Calculations on Sc5MgAl3 [P63/mcm] with DFT-r2SCAN yield a calculated density of 2.91 g/cm^3, an energy above the lowest-energy combination of other phases of 13 meV per atom, an energy of cohesion of 3.98 eV per atom and a DOS at the Fermi level of 0.71 per eV per atom.
Calculations on orthorhombic ordered Mg0.5Cd0.5 [Pmma] with DFT-r2SCAN yield a calculated density of 5.44 g/cm^3, an energy above the lowest-energy combination of other phases of -19 meV per atom, an energy of cohesion of 1.50 eV per atom and a DOS at the Fermi level of 0.27 per eV per atom.
Calculations on monoclinic BiFe3O6 [Pm] with r2SCAN+U+rVV10 yield a calculated density of 5.85 g/cm^3 and an energy above the lowest-energy combination of other phases of 78 meV per atom.
Calculations on hexagonal In2Ta3S6 [P-62m] with DFT-r2SCAN yield a calculated density of 6.86 g/cm^3, an energy above the lowest-energy combination of other phases of 10 meV per atom, an energy of cohesion of 5.28 eV per atom and a DOS at the Fermi level of 0.24 per eV per atom.
With DFT-r2SCAN, we obtain for Li4PbO4 [Cmcm] a calculated density of 5.08 g/cm^3, an energy above the lowest-energy combination of other phases of -13 meV per atom and an energy of cohesion of 4.02 eV per atom. In the lab, it shows a density of 4.98 g/cm³ (orthorhombic).
With r2SCANh, we obtain for triclinic Pb15Tm8CdSb8O48 [P1] a calculated density of 9.41 g/cm^3 and an energy above the lowest-energy combination of other phases of 27 meV per atom.
Calculations on hexagonal thallium(I) arsenate [P63] with DFT-r2SCAN yield a calculated density of 7.255 g/cm^3, a mean nearest-neighbour (NN) spacing of 2.005 Å, a lattice constant a of 8.738 Å and a unit-cell parameter c of 5.206 Å. In the lab, it shows a = 8.526, c = 5.238 Å (single crystal, 298 K, single-crystal X-ray diffraction).
Calculations on rhombohedral Ti8O13 [R-3] with r2SCAN+rVV10 yield a calculated density of 4.11 g/cm^3, an energy above the lowest-energy combination of other phases of 51 meV per atom and an energy of cohesion of 6.87 eV per atom.
With r2SCAN+rVV10, we obtain for In0.09Ge0.38Se0.53 glass (remark: a learned potential made the glass) a mass density (ρ) of 4.98 g/cm^3.
With DFT-r2SCAN, we obtain for cubic Ra2ZrSnO6 [Fm-3m] (-1% equibiaxial strain in (001)) a calculated density of 8.547 g/cm^3, a mean nearest-neighbour (NN) spacing of 2.258 Å, a shortest Ra–neighbor distance in the first coordination shell of 2.947 Å, a longest Ra–X distance (X = first-shell neighbor) of 2.972 Å and an out-of-plane strain normal to (001) of 0.699 %.
With r2SCAN+rVV10, we obtain for Ge0.84Al0.16O1.92 glass (remark: a learned potential made the glass) a mass density (ρ) of 3.64 g/cm^3.
Calculations on tetragonal CeMg2H7 [P41212] with DFT-r2SCAN yield a calculated density of 3.50 g/cm^3.
With DFT-r2SCAN, we obtain for CaCu5-type ThFe5 a calculated density of 9.29 g/cm^3, an energy above the lowest-energy combination of other phases of 18 meV per atom, an energy of cohesion of 4.86 eV per atom and a DOS at the Fermi level of 0.70 per eV per atom.
With DFT-r2SCAN, we obtain for cubic GaAlGe [F-43m] a calculated density of 4.73 g/cm^3.
With DFT-r2SCAN, we obtain for orthorhombic NaHfO(AsO4) [Pna21] a calculated density of 4.76 g/cm^3, an energy above the lowest-energy combination of other phases of 38 meV per atom and an energy of cohesion of 5.50 eV per atom.
With r2SCAN+U, we obtain for trigonal Ba10HgPtV6O24 [P3] a calculated density of 5.34 g/cm^3.
Calculations on rhombohedral ordered Zr0.75Ti0.25N [R-3m] with DFT-PBEsol yield a calculated density of 7.01 g/cm^3, an energy above the lowest-energy combination of other phases of 37 meV per atom and a DOS at the Fermi level of 0.34 per eV per atom.
Calculations on Mg3Hf2Zr2 [Cmmm] with DFT-r2SCAN yield a calculated density of 6.29 g/cm^3.
With r2SCAN+rVV10, we obtain for Ge0.31Se0.69 glass (remark: a learned potential made the glass) a mass density (ρ) of 4.14 g/cm^3.
With r2SCAN+rVV10, we obtain for a-InGeOx (In:Ge = 95:5) (remark: a learned potential made the glass) a mass density (ρ) of 6.784 g/cm^3, a Young's modulus (Y) of 107.948 GPa, an average cation coordination number of 5.570, an average distance between bonded atoms of 2.146 Å and a formation energy E_f of -1.775 eV per atom.
With r2SCAN+rVV10, we obtain for monoclinic Sr3Ga2As4 [C2/m] (remark: elastically unstable) a calculated density of 4.92 g/cm^3. In the lab, Sr3Ga2As4 (C2/c) shows a density of 4.847 g/cm³ (single crystal, 200 K, calculated from X-ray cell).
Calculations on monoclinic TiV2O6 [Cm] with r2SCAN+U yield a calculated density of 4.15 g/cm^3 and an energy above the lowest-energy combination of other phases of 91 meV per atom.
With r2SCAN+U, we obtain for hexagonal palladium cobaltate [P63/mmc] a calculated density of 7.98 g/cm^3, an energy above the lowest-energy combination of other phases of -12 meV per atom and a DOS at the Fermi level of 0.12 per eV per atom.
With r2SCAN+rVV10, we obtain for monoclinic Ga2TaSe5 [Pc] a calculated density of 5.86 g/cm^3, an energy above the lowest-energy combination of other phases of 39 meV per atom and an energy of cohesion of 4.24 eV per atom.